Computed values

- TbNi12B6 (space group R-3m): r2SCAN free-carrier plasma energy without interband screening 3.36 eV, smallest eigenvalue of the unscreened plasma frequency tensor 3.24 eV, lowest plasmon frequency 13.45 eV, plasmonic quality factor −ε_1/ε_2 at 633 nm 0.32, α_s (opaque sample) 40 %, fraction of daylight transmitted by a 10-nm-thick film 29 %
- Sc4P3Se (space group Cmmm): r2SCAN ρ (I ∥ a) at 300 K 15 uOhm cm, electrical resistivity along the b axis at 300 K 15 uOhm cm, resistivity ρ_c at T = 300 K 14 uOhm cm
- rhombohedral Lu₂CCl₂ (space group R3̄m): r2SCAN+SOC (remark: The undoped crystal's own electrons and holes change the coefficient by 10 μV/K or more up to 10¹⁹ per cm³ at 900 K, and the second set's often at heavier doping and lower temperature too. Those values hang on the gap, and on giving electrons and holes the same relaxation time. r2SCAN usually makes a gap too narrow. HSE06 gives these bands a gap of 1.68 eV) a-axis electrical conductivity per relaxation time σ/τ of the undoped material at 600 K 0.00053 ×10¹⁸ per Ω m s, a-axis electrical conductivity per relaxation time σ/τ of the undoped material at 900 K 0.040 ×10¹⁸ per Ω m s, undoped electrical conductivity over relaxation time along the c axis at 600 K 3.1e-06 ×10¹⁸ per Ω m s, undoped electrical conductivity over relaxation time along the c axis at 900 K 0.00017 ×10¹⁸ per Ω m s
- monoclinic Ti₄V₂O₉ (space group Cc): r2SCAN+U hole effective density of states (Nv) at 300 K 2.5e+20 per cm³, energy separation to the next valence band of the same spin 0.00 eV, splitting between the highest spin-up and highest spin-down valence states 0.08 eV
- TiNbAlC (space group P-6m2): r2SCAN real permittivity ε′ at 633 nm 4.2, imaginary part of the dielectric constant at a wavelength of 633 nm 16
- monoclinic Ag₃ZnGa₇ (space group C2/m): r2SCAN CIELAB lightness L* 91, colour parameter a* 0.00, b* coordinate in CIELAB colour space 1, chroma (C*_ab) 1
- orthorhombic Rb₂NiAs₂ (space group Cmcm): r2SCAN+rVV10 shifted to the HSE06 gap index of refraction along a at a wavelength of 589 nm 3.60, n (E ∥ b, λ = 589 nm) 3.02, refractive index for 589 nm light polarised parallel to the c-axis 3.59
- GaInNAs (space group Pmn21): PET-MAD-S 1.6 (machine-learned potential) atomic volume 18.8 A^3/atom
- rhombohedral MoCuAl₄ (space group R3̄m): PET-MAD-S 1.6 (machine-learned potential) (remark: without LO-TO splitting) top zone-centre optical mode 331 cm⁻¹
- monoclinic Ba₂VF₆ (space group P2₁/c): r2SCAN+U Θ_CW -1.0 K
- Co5Ga4Al (space group P4/mmm): r2SCAN ρ × λ (worst axis) 31.0 ×10⁻¹⁶ Ω m²
- hexagonal V₄SiC₂As (space group P6̄m2): r2SCAN shear modulus μ 113 GPa, elastic modulus 289 GPa, Poisson's coefficient ν 0.28, ρ 5.96 g/cm³, bulk modulus (K) 214 GPa, elastic anisotropy index Aᵁ 0.97
- cubic Mg₆TiO₈ (space group Fm3̄m): r2SCAN (remark: without LO-TO splitting) top zone-centre optical mode 671 cm⁻¹
- cubic chromium mononitride: PBE ΔE_f -0.47 eV/atom; vs measured: formation enthalpy -29 kcal/mol (γ)
- trigonal KAg₂FeV₂O₈ (space group P3̄): r2SCAN+U ρ 4.75 g/cm³, decomposition energy (negative if stable) -6 meV atom⁻¹
- monoclinic Ba₄Sr₂La₂Co₄O₁₅ (space group Cc): r2SCAN+U distance to the convex hull 0.0 meV atom⁻¹, ρ 5.93 g/cm³
- orthorhombic NaBO₂ (sodium metaborate) (space group Cmc2₁), +3% uniaxial strain along [010]: HSE06 lowest zone-centre optic mode frequency (negative when imaginary) 70.09 cm⁻¹
- cubic VFeNiGa (space group F4̄3m): r2SCAN net magnetization 0.00 μ_B/atom
- AcTe (space group Fm-3m): r2SCAN+rVV10 ΔE_f -1.77 eV/atom
- trigonal SnP₂O₆F₂ (space group P3̄): r2SCAN+rVV10 and r2SCAN dimensionless Fröhlich coupling strength for electrons 2.59, electron polaron binding energy 181 meV, effective mass of the electron polaron 1.2 mₑ, dimensionless Fröhlich hole–phonon coupling constant 6.90, mean LO phonon frequency ω_LO 67 meV
- tetragonal La₂Ir₄ZnSn₃ (space group P4̄m2): r2SCAN Zn NQCC (absolute value) 2.88 MHz, highest NQR transition frequency for Zn 0.863 MHz
- YBiSe (space group P4/nmm): r2SCAN+rVV10 shear modulus μ 39.0 GPa, elastic modulus 98.8 GPa, Poisson's coefficient ν 0.27, ρ 7.82 g/cm³, bulk modulus (K) 70.1 GPa, elastic anisotropy index Aᵁ 1.2
- rocksalt yttrium mononitride (space group Fm3̄m), holes: r2SCAN+SOC (remark: The undoped crystal's own electrons and holes change the coefficient by 10 μV/K or more up to 10¹⁸ per cm³ at 600 K and up to 10¹⁹ at 900 K, and the second set's often at heavier doping and lower temperature too. Those values, of which some even have their sign reversed, hang on the gap, and on giving electrons and holes the same relaxation time. r2SCAN usually makes a gap too narrow. HSE06 gives these bands a gap of 1.07 eV) thermopower at 300 K for a doping level of 1e+18 cm⁻³ 510 uV/K, thermopower at 300 K for a doping level of 1e+19 cm⁻³ 316 uV/K, thermopower at 300 K for a doping level of 1e+20 cm⁻³ 149 uV/K, thermopower at 300 K for a doping level of 1e+21 cm⁻³ 45 uV/K
- orthorhombic InOF(100) with a hexagonal Pr(0001) overlayer: r2SCAN+rVV10 with HSE06 band edges (remark: this method failed a lab check: a barrier's change between two metals on one substrate; 4f levels left out) Schottky barrier Φ_n -0.632 eV, Schottky barrier Φ_p 3.77 eV
- monoclinic K₂Cr₄O₁₃ (potassium tetrachromate) (space group Pc): r2SCAN atomic volume 15.8 A^3/atom; vs measured: volume 16.19 Å³/atom (diffraction)
- tetragonal Mn₂Rh₅SiB₂ (space group P4/mbm): r2SCAN single-crystal elastic constant C11 364 GPa, single-crystal elastic constant C12 180 GPa, single-crystal elastic constant C13 145 GPa, single-crystal elastic constant C33 434 GPa, single-crystal elastic constant C44 108 GPa, single-crystal elastic constant C66 100 GPa
- triclinic ordered Ba₀.₁Sr₀.₆Ca₀.₃ (space group P1̄): r2SCAN magnetisation μ_0M 0.008 T, DOS spin polarization at E_F -2 %
- monoclinic WN (tungsten mononitride) (space group Cm): r2SCAN real permittivity ε′ at 633 nm 14, imaginary part of the dielectric constant at a wavelength of 633 nm 13
- ZnSnSbP (space group Cc): HSE06 calculated minimum direct band gap 0.92 eV
- rhombohedral Bi₂ZnZrO₆ (space group R3), Zr-site Cr (Cr_Zr): r2SCAN with HSE06 band edges zero-phonon line for electron capture in charge state 0 2.48 eV, E_rel (e⁻ capture at q = 0) 1.01 eV, average vibrational quantum for electron capture by a centre of charge 0 66 meV, lower bound on the electron–phonon coupling strength (Huang–Rhys S) for electron capture at defect charge 0 15.3, configuration-coordinate crossing-point barrier for electron capture by the 0 charge state 0.54 eV, free-to-bound emission peak (radiative electron capture, initial q = 0) 1.47 eV
- KNaNbOF5 (space group P4/nmm): r2SCAN phonon cutoff frequency 1012 cm⁻¹, highest LO phonon frequency at Γ 1012 cm⁻¹, centroid of the phonon DOS 264 cm⁻¹, equivalent Debye temperature for the first phonon frequency moment 506 K, largest frequency gap in the phonon band structure 344 cm⁻¹, zero-point vibrational energy (ZPVE) 49.0 meV atom⁻¹
- Zr12In2BiPb (space group Fm-3): PBEsol (remark: doubtful: the average over energy may be far from the value at the Fermi level itself, and can even change the other way) near-Fermi-level density of states (DOS, window half-width ≈ 0.4 eV) 1.202 states/eV per atom